At the r2SCAN level, the tantalum molybdenum boride TaMoB₃ (Cmcm) shows a field gradient Vzz (Ta) of 8.58 ×10²¹ V/m², a field gradient's asymmetry (Ta) of 0.01, a quadrupole coupling size (Ta) of 658 MHz, a highest NQR line (Ta) of 141 MHz, a field gradient Vzz (Mo) of 3.90 ×10²¹ V/m² and a field gradient's asymmetry (Mo) of 0.67.
At the r2SCAN level, the (100) face of intermetallic Pd₃Ga₇ (Im3̄m) (terminated by 2 Ga (out of PdGa₄) over 2 Ga) shows a work function of 4.37 eV.
At the r2SCAN level, TlTiSbO₆ (P312) shows an electrons per atom (filled shells, Tl 6s) of 0.8, a band centre from the valence band top (filled shells, Tl 6s) of -5.19 eV, an electrons per atom (filled shells, Tl 6p) of 0.7, a band centre from the valence band top (filled shells, Tl 6p) of -3.10 eV, an electrons per atom (filled shells, Ti 3d) of 1.9 and a band centre from the valence band top (filled shells, Ti 3d) of -2.80 eV.
According to r2SCAN, intermetallic Sc₄Ru₃Ag (R3̄m) has a states at the Fermi level per eV per atom of its element (Sc 3d) of 0.34, a states at the Fermi level per eV per atom of its element (Ru 4d) of 0.29 and a states at the Fermi level per eV per atom of its element (Ag 4d) of 0.050.
At the r2SCAN with HSE06 band edges level, Cl_O in ordered inverse spinel Zn₂TiO₄ (crystallographic site 8d, x/a = 0.02, y/b = 0.26, z/c = 0.25) (remark: further charges may be stable) shows an emission width at 300 K (hole capture at charge 0) of 0.60 eV.
According to r2SCAN, intermetallic V₂Pt (Fmmm) has a formation energy of -0.38 eV/atom.
According to PET-OMat-S (machine-learned potential), intermetallic MnCo (Pmma) ((001) plane strained biaxially by +0.5%) has an energy relative to the unstrained cell of 0.639 meV/atom and a mean in-plane stress, positive in tension of 1.980 GPa.
At the r2SCAN with HSE06 band edges level, F_Se in pyrite-type FeSe₂ shows a unpaired electrons (charge +1) of 0.00 and a unpaired electrons (charge 0) of 1.
According to r2SCAN, RhSbSe (Pca21) has an energy above hull of 0.0 meV/atom, a cohesive energy of 4.14 eV/atom, a density of 8.36 g/cm³ and a formation energy with spin-orbit coupling of -0.635 eV/atom. Experiment gives RhSbSe (pyrite type, P213) a density of 8.56 g/cm³ (298 K, ordered, X-ray density).
According to r2SCAN+rVV10, SbCl₃F₂ (I4) has a volume of 24.0 Å³/atom. Measurements on SbCl3F2 (I4) find a volume of 24.89 Å³/atom (diffraction).
At the r2SCAN+rVV10 level, PbAlIO₆ (P312) shows a bulk modulus of 116 GPa.
At the r2SCAN level, intermetallic CoNi₄Pt₃ (P4/mmm) shows a nearest neighbours (Co–Ni) of 2.43 Å and a nearest neighbours (Ni–Pt) of 2.61 Å.
At the r2SCAN level, the sodium strontium osmium oxide NaSr₂OsO₆ (P2₁/c) shows an elastic constant (C44) of 55.2 GPa, an elastic constant (C55) of 44.9 GPa, an elastic constant (C66) of 46.8 GPa, an elastic constant (C15) of -2.0 GPa, an elastic constant (C25) of 7.1 GPa and an elastic constant (C35) of -2.6 GPa.
At the HSE06 with spin–orbit coupling level, conduction electrons in wolframite-type InVO₄ (P2/c) shows a Seebeck coefficient at 900 K (doping 1e+18 per cm³) of -778 μV/K, a Seebeck coefficient at 900 K (doping 1e+19 per cm³) of -580 μV/K, a Seebeck coefficient at 900 K (doping 1e+20 per cm³) of -382 μV/K and a Seebeck coefficient at 900 K (doping 1e+21 per cm³) of -189 μV/K.
At the derived from AMSET without the carriers' screening of phonons (r2SCAN's bands fitted to HSE06's, with spin-orbit coupling), and from the phonons' Boltzmann equation (r2SCAN+rVV10) level, AgInSnSe4 (I-4) shows a peak figure of merit with electrons at 900 K for the lattice scaled from 300 K of 0.66.
According to r2SCAN, the cerium palladium phosphide CePd₂P₂ (I4/mmm) has a nearest neighbours (P–P) of 2.24 Å, a nearest neighbours (Pd–P) of 2.49 Å and a nearest neighbours (Ce–P) of 3.13 Å.